Simulation summary

As measured, unstrained NaNCO (R3m) has a volume of 13.93 Å³/atom (diffraction). According to AM05, NaNCO (space group No. 160) (-2% biaxial strain in the (11-20) plane) has an atomic volume of 14.5 Å3/atom.
At the rev-vdW-DF2 level, HfSTe (space group P3m1) shows a N(E) within ~0.4 eV of EF of 0.184 states/eV per atom.
At the GGA-PBE level, TbOs2Si2 (space group No. 139) shows a density of 11.69 g/cm3, a ΔE vs. competing phases of -93 meV atom⁻¹ and a N(EF) of 0.55 per eV per atom.
When bulk SnO2 (P42/mnm) is measured, the band gap is 3.6 eV (300 K, optical). At the DFT-LDA level, a sheet of SnO2 (space group P-3m1) (2 layers) shows a computed band-gap energy of 2.14 eV.
According to r²SCAN, ScInAlN3 (space group No. 156) has a GH of 132.0 GPa, a VRH-averaged elastic modulus E of 329.7 GPa, a C11 of 419.4 GPa, a C12 of 139.7 GPa and a C13 of 97.16 GPa.
At the r²SCAN level, GdCo2B6 (space group Immm) shows a density of 7.10 g/cm3, an atomisation energy per atom of 6.07 eV atom⁻¹ and a N(EF) of 0.283 per eV per atom.
At the Stillinger-Weber (force field) level, ZnSe (+2.4% biaxial strain in the (001) plane, other dimensions held) shows a minimum optical phonon frequency ω_min at the Γ point (imaginary modes negative) of 322.2 cm-1.
According to GGA-PBEsol, Na2Au (space group No. 140) (wavelength: 633, thickness: 10) has a minimum plasma energy over polarizations of 4.40 eV, a power reflection coefficient at 633 nm of 80 %, a plasmonic figure of merit −ε′/ε″ at 633 nm of 3.00, a CIE L* of 89, a color coordinate a* of -1 and a CIE b* of 13.